With DFT-PBEsol, we obtain for Lu2NO in P4/mmm, No. 123 an atomic volume of 13 Å^3/atom.
Calculations on Nb4HgC2As in P-6m2, No. 187 with BEEF-vdW yield an atomic volume of 15 Å^3/atom.
Calculations on YIr2In5 in Immm with DFT-r2SCAN yield an atomic volume of 22 Å^3/atom.
With DFT-r2SCAN, we obtain for Hg2Nb2O7 pyrochlore an atomic volume of 13 Å^3/atom.
With DFT-r2SCAN, we obtain for TaMo4Si3 in I4/mcm, No. 140 an atomic volume of 15 Å^3/atom.
With DFT-r2SCAN, we obtain for BaCaZnAs2 in Cmc21, No. 36 an atomic volume of 27 Å^3/atom.
With DFT-r2SCAN, we obtain for LiC6 in P-6m2 an atomic volume of 8 Å^3/atom.
With r2SCAN+rVV10, we obtain for BaAg2SiSe4 in I-42m, No. 121 an atomic volume of 26 Å^3/atom.
With BEEF-vdW, we obtain for SnNb2O6 in C2/c an atomic volume of 14 Å^3/atom. In experiments on SnNb2O6 (C2/c), the volume is 12.87 Å³/atom (diffraction).
With DFT-PBEsol, we obtain for ordered Cd0.25Hg0.25Zn0.5Te in Cm, No. 8 (uniaxial [100] strain of +1%) an atomic volume of 31 Å^3/atom.
With DFT-r2SCAN, we obtain for a random substitutional alloy of Co0.733Fe0.267Al in Pm-3m, No. 221 an atomic volume of 11 Å^3/atom.
Calculations on 1T-PdSe2 in P-3m1 with r2SCAN+D3(BJ) yield an atomic volume of 20 Å^3/atom. Experiment gives PdSe2 (Pbca) a volume of 21.20 Å³/atom (diffraction).
Calculations on La2CoRh2Ni in C2/m, No. 12 (uniaxial [010] strain of +1.6%) with MACE-MPA-0 (machine-learned potential) yield an atomic volume of 18 Å^3/atom.
With SevenNet-l3i5 (machine-learned potential), we obtain for A15 Zr3Sn an atomic volume of 23 Å^3/atom. As measured, it has a volume of 22.31 Å³/atom (diffraction).
Calculations on ZnBe3O4 in I-42m, No. 121 with DFT-r2SCAN yield an atomic volume of 8 Å^3/atom.
With DFT-r2SCAN, we obtain for Fe2MnAl in Immm, No. 71 an atomic volume of 13 Å^3/atom.
Calculations on BaPb(CO3)2 in C2/c, No. 15 with DFT-r2SCAN yield an atomic volume of 15 Å^3/atom.
Calculations on ScMgAg2Au3 in C2, No. 5 with MACE-MPA-0 (machine-learned potential) yield an atomic volume of 19 Å^3/atom.
Calculations on ZnGaAsS in R3m with DFT-r2SCAN yield an atomic volume of 21 Å^3/atom.
Calculations on MgRh4Se8 in F-43m with PET-MAD-S 1.6 (machine-learned potential) yield an atomic volume of 22 Å^3/atom.
Calculations on CuScO3 in Pnma with r2SCAN+U+rVV10 yield an atomic volume of 10 Å^3/atom.
Calculations on rubidium iodate (RbIO3) in R3c, No. 161 with DFT-r2SCAN yield an atomic volume of 19 Å^3/atom. In experiments on RbIO3 (Pm-3m), the volume is 18.47 Å³/atom (diffraction).
With PET-OMat-S+D3(BJ) (machine-learned potential), we obtain for GaS2 in P-1, No. 2 (remark: doubtful: it relaxed to a cell whose proportions differ from the given one's by over 8%) an atomic volume of 22 Å^3/atom.
Calculations on La2Pd3Si in Pmm2 with DFT-r2SCAN yield an atomic volume of 22 Å^3/atom.